Simulation summary

PbSn(AsO4)2 (space group C2/m)
functional: HSE
computed least direct gap: 4.76 eV

Br6 Cd1 Ge1 (space group #146), atomically thin sheet, 1 monolayer
functional: PBE+D3(BJ)
cleavage energy: 0.20 J/m2

calcite-type AlBO3 (space group R-3c)
functional: PET-MAD-S 1.6 (machine-learned potential)
volume: 7.9 Å³/atom
measured: volume = 7.91 Å³/atom (diffraction)

C7 Ge3 Si2 (space group #8)
functional: r²SCAN
remark: doubtful: the cell and its end members may not have kept one structure
energy of mixing from Si5C7 and Ge5C7 in the Cm structure: 22.65 meV/atom

Sn1 Te1 Zr1 (space group #129)
functional: phonons alone in PBEsol, at 300 K
mean free path of electrons at 300 K: 15.2 nm

Ge1 La1 Os1 (space group #129), (001) facet
functional: r²SCAN
work function: 2.08 eV

Zn2GaTe2Cl3 (space group C2)
functional: r²SCAN+rVV10
formation energy: -0.96 eV/atom

Al1 Ge3 Si6 (space group #119)
functional: PBEsol, fully quasi-harmonic
mean linear thermal expansion at 300 K in the full quasi-harmonic approximation by PBEsol: 2.7 10⁻⁶/K

O9 P2 Th2 (space group #64)
functional: r²SCAN+rVV10
formation energy: -3.30 eV/atom

Ba2 Br1 Cu1 O3 (space group #12)
functional: r²SCAN+rVV10
net magnetic moment: 0.07 μB/atom

As2 Ba1 Ni1 Pd1 (space group #139)
functional: r²SCAN
net magnetic moment: 0.00 μB/atom

Cd1 O2 Sn1 (space group #99)
functional: rVV10
formation energy: -1.12 eV/atom

CsRbI3 (space group Cm)
functional: r²SCAN+rVV10
width of the clear window above the lowest plasmon: 2.15 eV
width of the hyperbolic range of photon energy: 2.60 eV
chroma C*: 7
lightness L*: 66
redness a*: -2
yellowness b*: 7

F7 Mn2 O1 Tl1 (space group #44)
functional: r²SCAN+U
density: 5.22 g/cm³
energy above competing phases: 62 meV/atom

Al4 Ge2 La1 Pt1 (space group #166)
functional: r²SCAN+rVV10
net magnetic moment: 0.00 μB/atom

VTaC2 (space group P-6m2)
functional: PET-OMat-S (machine-learned potential)
lowest optical phonon at the zone centre (negative if imaginary): 221.2 cm⁻¹

C1 F1 La2 (space group #141)
functional: r²SCAN
volume: 19.6 Å³/atom

Br4 P4 Sn7 (space group #12)
functional: r²SCAN
net magnetic moment: 0.00 μB/atom

cubic perovskite CsGeBr$_3$
functional: r²SCAN+rVV10
volume: 33.1 Å³/atom

C1 Mo1 V1 (space group #156)
functional: GGA-PBEsol
elastic constant C13: 150.4 GPa
elastic constant C33: 478.3 GPa
elastic constant C44: 123.8 GPa
Drude plasma energy (mean over directions): 5.152 eV
Drude plasma energy (in the basal plane): 4.881 eV
Drude plasma energy (along c): 5.654 eV

CsBrF (space group I4/mmm), gap: HSE06, wavelength: 589, thickness: 500
functional: r²SCAN with independent particles and HSE06's gap, at long wavelengths
long-wave refractive index by independent particles: 1.75
long-wave birefringence by independent particles: 0.549

Ga2 P4 Sr3 (space group #15)
functional: HSE
net magnetic moment: 0.00 μB/atom

Cu1 Na1 Te1 (space group #194)
functional: r²SCAN+rVV10
remark: without LO-TO splitting
highest zone-center phonon frequency: 197 cm-1

KI (space group Fm-3m)
functional: LDA
computed band gap: 3.68 eV
measured: band gap = 6.07 eV (NaCl structure)

Mn3 P2 (space group #115)
functional: r²SCAN
formation energy: -0.52 eV/atom

La1 N2 Nb1 S1 (space group #99), gap: HSE06, wavelength: 589, thickness: 500
functional: an independent-particle absorption spectrum (PBE, shifted to HSE06's gap)
remark: on HSE06's gap
absorption coefficient at 589 nm: 7.65 per μm
limiting solar efficiency of a film 500 nm thick: 23.3 %

Ge1 Ni2 Sr1 (space group #63)
functional: r²SCAN, for the best-conducting or the mean polarisation
remark: above a zero of ε1 at 4.54 eV that is too damped to count
energy of the lowest plasmon for the best-conducting or the mean polarisation: 12.18 eV

Ca4 Mn1 O5 (space group #139)
functional: r²SCAN+U
formation energy: -3.01 eV/atom

In1 K3 La2 O6 (space group #12)
functional: r²SCAN
formation energy: -2.47 eV/atom

Mg1 Pb1 S1 Se1 (space group #160)
functional: LDA
volume: 28.9 Å³/atom

B1 N1 (space group #42), (010) plane strained biaxially by +1%, remaining dimensions unchanged
functional: vdW-DF-cx
energy relative to the unstrained cell: 5.854 meV/atom
mean in-plane stress, positive in tension: 10.41 GPa

D022 TiAl$_3$, uniaxial [001] strain of +0.8%
functional: r²SCAN
density of states within about 0.2 eV of the Fermi level: 0.394 states/eV per atom
mean Fermi velocity: 5.119 10⁵ m/s
Drude plasma energy (mean over directions): 4.457 eV
Drude plasma energy (in the basal plane): 4.617 eV
Drude plasma energy (along c): 4.118 eV
resistivity times mean free path, ρλ (mean over directions): 14.31 10⁻¹⁶ Ω m²